First-principles data

* trigonal TiNi₃Ga₂ (P3̄m1): DFT (r2SCAN) D(EF) 0.60 per eV per atom
* orthorhombic CaNiPu₂N₄ (Cmcm): DFT (r2SCAN) N(EF) including spin-orbit coupling 0.27 per eV per atom
* monoclinic BiCuS₂ (Pm): DFT (r2SCAN) closest Cu–S contact distance 2.28 Å, closest Bi–S contact distance 2.58 Å
* monoclinic Li₂ScNpS₄ (P2/m): hybrid DFT (HSE06) computed smallest direct gap 0.85 eV
* kagome potassium vanadium antimonide: r²SCAN+rVV10 average Bader volume of K 23.5 Å³, average Bader volume of V 11.7 Å³, average Bader volume of Sb 34.7 Å³
* hexagonal Nb₂MnFe₃ (P6₃/mmc), double counting: fixed, kelvin: 600: r²SCAN+DMFT at 600 K with a fixed double counting, paramagnetic computed paramagnetic-phase band gap from dynamical mean-field theory 0.0 eV, maximum single-axis long-lived local moment of the paramagnetic phase from DMFT 0.61 μ_B, maximum instantaneous local moment along a single axis (DMFT) 2.17 μ_B
* orthorhombic CaZrTa₂O₆ (Pmmm): r²SCANh computed bandgap 0.23 eV
* monoclinic EuZnB₅O₁₀ (P2₁/c): DFT (r2SCAN) μ0M 0.45 T
* monoclinic La₅O₂NS₄ (C2/m): HSE06, with r²SCAN's spin-orbit correction computed band gap Eg in the photovoltaic cell 2.29 eV
* Zr4PN2S (P-6m2): DFT (r2SCAN) bandwidth of hyperbolic dispersion 0.00 eV, avg. Im ε_inter for λ from 800 to 2500 nm 22
* tetragonal MgTaRhIr (I4̄m2): DFT (r2SCAN) EFG asymmetry parameter η at the Rh site 0.00
* Zr8Fe3Ni (P422): optB88-vdW mean density of states in a window of roughly ±0.4 eV centred on EF 1.142 states/eV per atom
* monoclinic Pb₂SiS₄ (lead thiosilicate) (P2₁/m): SevenNet-l3i5 (machine-learned potential) formation enthalpy -0.63 eV per atom
* CdSb-type zinc monoantimonide: DFT (r2SCAN) r2SCAN band gap before spin-orbit correction 0.36 eV [experiment: band gap = 0.56 eV (298 K, from conductivity slope or optical absorption edge, not stated which)]
* hexagonal Sc₃RuIr₂Pb₃ (P6̄2m): MS-PBEl (remark: doubtful: it includes the strain energy of another functional's geometry) formation enthalpy -0.47 eV per atom
* zinc blende gallium antimonide, Nᵢ diffusion, singly negative: DFT (r2SCAN) (remark: r2SCAN's barrier changed by -0.35 eV from the smaller supercell to the larger, so it may not be converged in the cell's size; The final single points moved r2SCAN's barrier by +0.31 eV, so it depends on the k-points, or on which electronic state a run finds) migration barrier in all three dimensions 1.14 eV
* orthorhombic ZnGa₂O₄ (zinc gallate) (Imma), Oᵢ: r²SCAN with HSE06 band edges (remark: further charges may be stable) transition level ε(-1/0) measured from the VBM 2.54 eV, transition level ε(-1/0) measured down from the CBM 0.82 eV, transition level ε(-2/-1) measured from the VBM 2.77 eV, transition level ε(-2/-1) measured down from the CBM 0.59 eV
* MnInCl2F (P4/mmm): r²SCAN+U shifted to the HSE06 gap ordinary refractive index at 589 nm 2.16, index of refraction along c at a wavelength of 589 nm 2.19
* monoclinic FeTaTe₃ (P2₁/m): rVV10 volume 26.4 A^3/atom [experiment: FeTaTe3 (P21): volume = 25.28 Å³/atom (diffraction)]
* triclinic C₂₀H₁₈B₂N₂O₁₂ (P1̄): r²SCAN+rVV10 Vzz at the B nucleus 2.96 ×10²¹ V/m², EFG asymmetry parameter η at the B site 0.22, B NQCC (absolute value) 2.90 MHz, highest ν_NQR(B) 1.46 MHz, Vzz at the N nucleus 1.95 ×10²¹ V/m², EFG asymmetry parameter η at the N site 0.28
* cubic Co₂IrGa (F4̄3m): r²SCAN with spin–orbit coupling Ir orbital moment for magnetization along the a axis 0.023 μ_B, Ga orbital moment for magnetization along the a axis 0.003 μ_B
* rhombohedral SrSn₃Te₄ (R3̄m), temperature: 600, bands: hse06, carriers: holes, doping: 19: AMSET without the carriers' screening of phonons (r²SCAN's bands fitted to HSE06's, with spin-orbit coupling) hole mobility at 600 K (AMSET) 106 cm2/V·s, AMSET hole mobility along the second-best axis at 600 K 149 cm2/V·s, ratio of POP to total scattering rate for holes in the pristine crystal at T = 600 K 98 %, hole POP scattering rate at 600 K (undoped crystal) 98.5 per ps, hole mobility at p = 10¹⁹ cm⁻³ and 600 K (AMSET) 82 cm2/V·s, AMSET electrical conductivity at 600 K for a hole concentration of 10¹⁹ cm⁻³ 131 S/cm
* monoclinic Mg₆Te₅Se (C2/m), -3.6% uniaxial deformation along [010]: LAK conduction-band effective mass 0.24 mₑ
* orthorhombic Y₃NiGa₁₀ (Pmmm): DFT (r2SCAN) plasma energy ħω_p 3.76 eV, Fermi velocity vF (rms) 6.82 ×10⁵ m/s, electrical resistivity times electron MFP 24.8 ×10⁻¹⁶ Ω m², min. plasma freq. 2.38 eV, maximum Drude plasma frequency 4.31 eV, product of resistivity and electron mean free path along the most favourable axis 18.8 ×10⁻¹⁶ Ω m²